r2SCAN meta-GGA run on Ga3Pd4Y2 [Cmce, #64] finished: L* = 78, CIELAB a* = 2, b* = 8, chroma (C*_ab) = 8
r2SCAN+U run on groatite (CaH2Mn2NaO12P3) finished: cell volume per atom = 11.3 Å^3/atom; vs measured: volume = 11.26 Å³/atom (diffraction)